Computed values

Calculations on Ba3Cu2O5 (space group Immm) with r2SCAN yield a K/μ of 2.10, a longitudinal elastic wave velocity (v_l) of 5.02 km/s, a transverse sound velocity of 2.71 km/s, an average sound speed v_avg of 3.03 km/s, a T_Debye of 356 K and a κ_ph,min of 0.91 W m-1 K-1.

With r2SCAN, we obtain for Ti3PtO (space group I4/mcm) a bulk elastic modulus of 194 GPa.

Calculations on Mg2YSiGe (space group Cmmm) (1 + 1 superlattice) with PBEsol yield a formation energy from the elements of -0.44 eV per atom.

With r2SCAN, we obtain for ZnIn2SiN4 (space group Pmn21) a net magnetization of 0.00 μ_B/atom.

With r2SCAN, we obtain for Sr2ZnGa4Al3 (space group P-4m2) a size of the Zn NMR quadrupolar coupling C_Q of 8.76 MHz and a frequency of the uppermost Zn NQR line of 2.63 MHz.

Calculations on Ac3Os (space group R-3c) with r2SCAN yield a r2SCAN logarithmically averaged phonon energy ħω_log of 6.3 meV and a λ_ep⟨(ħω)²⟩ of 17 meV².

Calculations on electrons in rock-salt SnS (space group Fm-3m) with HSE06 with spin–orbit coupling yield a Seebeck coefficient S at T = 300 K and doping concentration 1e+18 cm⁻³ of -155 μV K⁻¹, a Seebeck coefficient S at T = 300 K and doping concentration 1e+19 cm⁻³ of -230 μV K⁻¹, a Seebeck coefficient S at T = 300 K and doping concentration 1e+20 cm⁻³ of -73 μV K⁻¹ and a Seebeck coefficient S at T = 300 K and doping concentration 1e+21 cm⁻³ of -24 μV K⁻¹.

With r²SCAN with HSE06 band edges, we obtain for Cd on Na's site in Na4CdU3N8 (space group R-3m) (site 3a at 0 0 0) a (+1/0) level relative to the valence band maximum of 1.42 eV and a (+1/0) level's depth below the conduction band minimum of 0.85 eV.

Calculations on CaAuGa (space group Pnma) with r2SCAN yield a V/N of 21.2 A^3/atom. When it is measured, the volume is 21.31 Å³/atom (diffraction).

With r²SCAN+rVV10 with HSE06 band edges, we obtain for a Ni dopant on a Mg site in Mg3HgTe4 (space group P-43m) (in the growth that favours it most) a midgap formation energy of 0.91 eV.

With HSE06 with spin–orbit coupling, we obtain for electrons in antiperovskite Sc3AlC (space group Pm-3m) a peak thermoelectric power factor per relaxation time at 300 K of 3.4 ×10¹⁰ W/(m K² s), a peak thermoelectric power factor per relaxation time at 600 K of 9.0 ×10¹⁰ W/(m K² s) and a peak thermoelectric power factor per relaxation time at 900 K of 18 ×10¹⁰ W/(m K² s).

Calculations on a film of PdGe on CdTe(110) with r2SCAN yield an interfacial energy of 0.673 J/m^2.

With r2SCAN, we obtain for CaRhPN (space group P4/nmm) an electric field gradient (EFG) V_zz at calcium nuclei of -2.57 ×10²¹ V/m², an asymmetry parameter of the electric field gradient at Ca of 0.00, a size of the Ca NMR quadrupolar coupling C_Q of 2.54 MHz, a frequency of the uppermost Ca NQR line of 0.544 MHz, an electric field gradient (EFG) V_zz at rhodium nuclei of 0.61 ×10²¹ V/m² and an asymmetry parameter of the electric field gradient at Rh of 0.00.

Calculations on MnNiRuAl (space group F-43m) with r2SCAN yield a shear modulus G of 105 GPa, an E of 266 GPa, a Poisson ratio (ν) of 0.27, a ρ_calc of 7.91 g cm⁻³, a B of 192 GPa and a universal elastic anisotropy index of 0.43.

Calculations on MoS3 (space group P63) with HSE06 yield a theoretical electronic band gap of 0.88 eV.

With r2SCAN, we obtain for SrRhPuO6 (space group P-31c) a V/N of 14.6 A^3/atom.

Calculations on YGa2 (space group P6/mmm) with r2SCAN yield a R(450 nm) of 43 %, a R(550 nm) of 47 %, a R(633 nm) of 48 % and a R(650 nm) of 50 %.

With r²SCAN+rVV10 and r²SCAN, we obtain for AuBS2 (space group C2/c) a wavenumber ν̃ of the most intense IR line of 675 cm-1, an intensity of the strongest IR band of 537 km/mol, a total infrared intensity of 854 km/mol and a frequency of the highest polar LO mode of 730 cm-1.

Calculations on S on the Al site in Mg2Al2S5 (space group P-3m1) (in the growth that favours it most) with r²SCAN+rVV10 with HSE06 band edges yield a defect formation energy ΔH_D,q (q = 0, E_F = E_V) of 1.40 eV, a defect formation energy ΔH_D,q (q = -1, E_F = E_V) of 2.47 eV, a defect formation energy ΔH_D,q (q = -2, E_F = E_V) of 4.44 eV and a defect formation energy ΔH_D,q (q = -3, E_F = E_V) of 6.47 eV.

With r2SCAN, we obtain for Y3CoC4 (space group Immm) an orbital-resolved DOS at E_F for Y 4d (eV⁻¹ per Y atom) of 0.38, an orbital-resolved DOS at E_F for Co 3d (eV⁻¹ per Co atom) of 0.41 and an orbital-resolved DOS at E_F for C 2p (eV⁻¹ per C atom) of 0.26.

With r²SCAN with HSE06 band edges, we obtain for a Mo dopant on an As site in quartz-type AlAsO4 a (+1/0) level relative to the valence band maximum of 4.33 eV and a (+1/0) level's depth below the conduction band minimum of 1.95 eV.

Calculations on Mo2Mn3Ni (space group P63/mmc) with r2SCAN yield a bulk elastic modulus of 159 GPa.

Calculations on NaAlGe (space group P4/nmm) with r2SCAN yield an optical dielectric constant (real part, 633 nm) of 19 and an imaginary relative permittivity (2nk) at 633 nm of 2.9.

With r2SCAN, we obtain for La2NiIrO6 (space group P-1) a mean atomic spin moment of nickel including its induced spin density of 1.87 μ_B and a mean atomic spin moment of iridium including its induced spin density of 0.93 μ_B.